First-principles data

InSe (Pnnm, no. 58)
functional: r2SCAN50
calculated band gap Eg: 4.15 eV
experiment: InSe (γ, R3m): band gap 1.25 eV (single crystal, 298 K, PL peak energy, exfoliated multilayer flake about 20 nm thick, photoluminescence)

orthorhombic BiF3(1 0 0), 16.3 Å film
functional: r2SCAN
calculated band gap Eg: 4.78 eV

Cu2MgSiSeS3 (Pmn21, no. 31)
functional: HSE06
calculated band gap Eg: 2.75 eV

cubic Ag2MoO4, on the r2SCAN structure
functional: PBEsol-1/2
calculated band gap Eg: 3.63 eV
experiment: optical gap 3.38 eV (the highest of five samples, the lowest being 3.30 eV, at an unstated temperature, by diffuse reflectance, on a powder)

OsSbTe (P21/c, no. 14)
functional: G0W0 with spin-orbit coupling
calculated band gap Eg: 1.26 eV

Ge2O3 (R-3, no. 148)
functional: r2SCAN+rVV10
calculated band gap Eg: 3.20 eV

AlTe (Fmm2, no. 42)
functional: HSE06+D3(BJ)
calculated band gap Eg: 1.51 eV

Lu4Sn3GeO14 (R-3m, no. 166)
functional: HSE06
calculated band gap Eg: 4.57 eV

CaWO4 (P2/c, no. 13), +0.8% biaxial strain in the (100) plane
functional: PBEsol
calculated band gap Eg: 3.42 eV

K2ZnSiO4 (Pca21, no. 29)
functional: HSE06
calculated band gap Eg: 5.47 eV

MnAsS (P21/c)
functional: HSE06
calculated band gap Eg: 0.00 eV

chalcopyrite CuAlS2
functional: HSE06
calculated band gap Eg: 3.17 eV
experiment: band gap 3.6 eV (chalcopyrite)